Formula, Symmetry, Case, Functional, Remark, Result, lab value
LiBiO3, C2/m, "(001) surface, slab: large", the study of adsorption in HSE06 (starting from r2SCAN's structures), -, HSE06 adsorption energy of OH 2.58 eV, -
LiSc2AuO2Te2, "P-4m2, #115", -, DFT-PBEsol, -, average DOS within approximately ±0.2 eV of the Fermi level 0.108 states/eV per atom; Hill shear modulus 32.35 GPa; polycrystalline Young's modulus (Hill) 85.65 GPa; C11 144.1 GPa; C12 61.95 GPa; C13 49.63 GPa, -
Nb2SiO7, "P21, #4", -, r2SCAN+rVV10, -, net magnetization 0.00 μB per atom, -
Ti4NbSiSb2, "I4/mcm, #140", -, DFT-r2SCAN, -, maximum ρλ over the transport axes 23.9 ×10⁻¹⁶ Ω m², -
AsS, "P212121, #19", "neutral arsenic self-interstitial, cell size N_atoms = 32", OFR2, -, net spin magnetization integrated over the cell 1 μB; largest local spin magnetic moment μ_spin 0.268 μB, -
SrAgGaF6, P-31c, -, r2SCAN shifted to the HSE06 gap, -, refractive index in the long-wavelength limit 1.50; optical dielectric constant 2.26; index of refraction n for 589 nm light 1.51; long-wavelength birefringence 0.020; Δn(589 nm) 0.021; Abbe number 74, -
La7Co2Ag2, Imm2, -, DFT-r2SCAN, -, imaginary part of the interband dielectric function at 3 eV 11; imaginary part of the interband dielectric function at 5 eV 3.9, -
AgFe2Br8, C2/m, -, r2SCAN+U+rVV10, -, energy above the ground-state hull 65 meV/atom; crystal density 4.29 g/cm3, -
CaYIn2, "Fm-3m, #225", -, DFT-r2SCAN, -, spectral reflectance R(λ) at 450 nm 65 %; spectral reflectance R(λ) at 550 nm 62 %; spectral reflectance R(λ) at 633 nm 56 %; spectral reflectance R(λ) at 650 nm 54 %, -
SrSnGe, P3m1, -, DFT-r2SCAN, -, single-crystal elastic constant C11 91.9 GPa; single-crystal elastic constant C12 29.2 GPa; single-crystal elastic constant C13 26.7 GPa; single-crystal elastic constant C33 57.8 GPa; single-crystal elastic constant C44 31.8 GPa; single-crystal elastic constant C14 -14.0 GPa, -
B11 TiAu, P4/nmm, +2.4% uniaxial strain along [001], DFT-HSE06, -, volume 16.8 Å^3/atom, unstrained TiAu (Pm-3m): volume = 17.23 Å³/atom (diffraction)
Na3Sn2ClF6, "R-3c, #167", at the r²SCAN equilibrium geometry, LC-ωPBE, -, calculated bandgap energy 9.15 eV, band gap = 3.88 eV (UV-vis-NIR diffuse reflectance)
Fm-3m Cu(110) on R3m KNO3(11-20), -, -, r2SCAN+rVV10 with HSE06 band edges, this method failed a lab check: a barrier's change between two metals on one substrate, Schottky barrier Φn 0.50 eV; Schottky barrier Φp 4.56 eV, -
Ca3TaN3, "Cmcm, #63", -, DFT-r2SCAN, -, bulk modulus B 88 GPa, -
VPd9Sn2, "P4/mmm, #123", -, r2SCAN + SOC, -, magnetic anisotropy energy density -0.084 MJ/m³; E_MCA -0.098 meV per magnetic atom, -
CdGaPS, "R3m, #160", carbon substitutional on phosphorus, DD-RSH-CAM, -, E(0/-) - E_VBM 0.06 eV; E_CBM - E(0/-) 2.31 eV, -
(NH4)2SrFe(CN)6, "P21/c, #14", n-type carriers, HSE06 + SOC, "The electrons are so heavy that they may hop rather than move in bands, which the calculation assumes", thermopower at 600 K for a doping level of 1e+18 cm⁻³ -754 μV K⁻¹; thermopower at 600 K for a doping level of 1e+19 cm⁻³ -555 μV K⁻¹; thermopower at 600 K for a doping level of 1e+20 cm⁻³ -357 μV K⁻¹; thermopower at 600 K for a doping level of 1e+21 cm⁻³ -158 μV K⁻¹, -
stannite Cu2HgSiTe4, "I-42m, #121", "platinum substitutional on copper, 1-in-8 replacement", DFT-PBEsol, -, energy of substitution 0.56 eV, -
InGaO3 II, -, -, DFT-r2SCAN, -, formation energy from the elements -1.97 eV/atom, -
CeH2P2O6, P-3m1, "sheet, 3 layers", MACE-MPA-0+D3(BJ) (machine-learned potential), -, cleaving energy 0.35 J m-2, -
Sc3InC2, P63/mmc, -, DFT-r2SCAN, -, g(EF) 0.27 per eV per atom, -
NF3 (10-13) surface, "P63mc, #186", -, r2SCAN+rVV10, -, specific surface energy 0.09 J m-2, -
BaW2TeO9, P21, electrons, HSE06 + SOC, -, peak τ-scaled power factor σS²/τ at 300 K 15 ×10¹⁰ W/(m K² s); peak τ-scaled power factor σS²/τ at 600 K 19 ×10¹⁰ W/(m K² s); peak τ-scaled power factor σS²/τ at 900 K 18 ×10¹⁰ W/(m K² s), -
K4Ni3O6, "P1, #1", -, r2SCAN+U, -, bulk modulus B 42 GPa, -